- SrMg4AgIn2 (R-3m, #166): r2SCAN meta-GGA unscreened plasma energy of free electrons 4.01 eV, least unscreened plasma energy over polarisations 3.77 eV, lowest plasmon 10.41 eV, plasmonic quality −ε1/ε2 at 633 nm 0.43, sunlight absorbed by an opaque piece 30 %, daylight through a 10 nm film 13 %
- CuNbO3 (R-3c, #167): r2SCAN meta-GGA calculated band gap 0.4 eV; vs experiment: CuNbO3 (C2/m): band gap = 2.0 eV
- Ca2BeMnO5 (Cmc21, #36): r2SCAN+U volume 11 Å³ per atom
- AlN (F-43m, #216): r2SCAN shifted to the HSE06 gap onset of direct absorption at 10 per μm 6.37 eV, direct absorption at 589 nm 0.00 per μm, efficiency of an ideal solar cell 0.5 μm thick by direct absorption 0.0 %
- R-3m MgB9N (0001)/P63mc aluminum nitride (11-20) stack: r2SCAN+rVV10 work of separation 2.27 J/m², shortest distance across 1.54 Å, interface dipole 0.592 eV
- ZnSiO3 (Amm2), on the lattice of ZnGeO3: HSE06 hybrid DFT calculated smallest direct gap 4.517 eV
- TiSb2 (I4/mcm, #140): r2SCAN meta-GGA superconducting temperature at other mu star (0.10) 0.00 K, superconducting temperature at other mu star (0.16) 0.00 K
- Rb2U3O8(TeO3)2 (P-1, #2): r2SCAN meta-GGA elastic constant (C11) 123 GPa, elastic constant (C12) 19.0 GPa, elastic constant (C13) 18.7 GPa, elastic constant (C22) 38.2 GPa, elastic constant (C23) 23.8 GPa, elastic constant (C33) 46.5 GPa
- Sn3Pb2Si3 (P3m1, #156): PET-MAD-S 1.6+D3(BJ) (machine-learned potential) lowest optical phonon at the zone centre (negative if imaginary) 31.57 cm⁻¹
- RbBaP (P63/mmc, #194): GGA-PBEsol (remark: doubtful) mean electronic relative permittivity 8.599, long-wavelength refractive index (mean over directions) 2.932
- Zr2MoAg (P4/mmm, #123): r2SCAN meta-GGA formation energy -0.1 eV per atom
- Sc5Se4S (I4/m, #87): r2SCAN meta-GGA bulk modulus 86 GPa
- HgZn2S3 (Fdd2, #43), vacant Zn site, at (0, 0, 0.5), Wyckoff 8a: r2SCAN with HSE06 band edges (remark: further charges may be stable) zero phonon line (electron capture at charge +2) 1.25 eV, relaxation energy (electron capture at charge +2) 1.29 eV, mean phonon energy (electron capture at charge +2) 17 meV, lower bound on the Huang Rhys factor (electron capture at charge +2) 78.4, classical barrier to nonradiative capture (electron capture at charge +2) 0.00 eV
- half-Heusler TiIrSb: r2SCAN meta-GGA largest Pockels coefficient 0.83 pm/V, largest n3r 53.9 pm/V, largest n3r over the permittivity along the field 2.22 pm/V, refractive index 4.026
- LaNi2Ge (R-3m, #166): r2SCAN meta-GGA electrons per atom (filled shells, Ge 4s) 1.4, band centre from the Fermi level (filled shells, Ge 4s) -9.53 eV, electrons per atom (filled shells, Ge 4p) 3.2, band centre from the Fermi level (filled shells, Ge 4p) -3.47 eV
- Ni3SnN (Pm-3m, #221), (111) plane strained biaxially by -3%: MACE-MPA-0 (machine-learned potential) energy relative to the unstrained cell 12.69 meV/atom, mean in-plane stress, positive in tension -6.376 GPa
- Mg2TiSn (P4/mmm, #123): r2SCAN meta-GGA wavelength (dip in reflectance) 520 nm, reflectance (dip in reflectance) 49 %
- ScPtAl (Pnma, #62): r2SCAN meta-GGA field gradient Vzz (Sc) 2.05 ×10²¹ V/m², field gradient's asymmetry (Sc) 0.05, quadrupole coupling size (Sc) 10.9 MHz, highest NQR line (Sc) 2.34 MHz, field gradient Vzz (Al) 1.43 ×10²¹ V/m², field gradient's asymmetry (Al) 0.83
- Rh3Pt (C2/m, #12): r2SCAN meta-GGA calculated band gap 0.0 eV
- LaAuSb2 (P4/nmm, #129), free carriers (electrons): HSE06 with spin–orbit coupling Seebeck coefficient at 300 K (doping 1e+21 per cm³) -2 μV/K
- KNa2P3O6N3H3·2H2O (P-1): r2SCAN meta-GGA bulk modulus 33 GPa
- ScZr2GaC (P4/mmm, #123): r2SCAN meta-GGA volume 18 Å³ per atom
- CsK2Ag3Sb2 (R-3m), on the lattice of RbK2Ag3Sb2: r2SCAN meta-GGA lowest optical phonon at the zone centre (negative if imaginary) 52.35 cm⁻¹, mean electronic relative permittivity 7.688, long-wavelength refractive index (mean over directions) 2.773
- Ca2Pd4SiGeSb2 (Amm2, #38): r2SCAN meta-GGA volume 20 Å³ per atom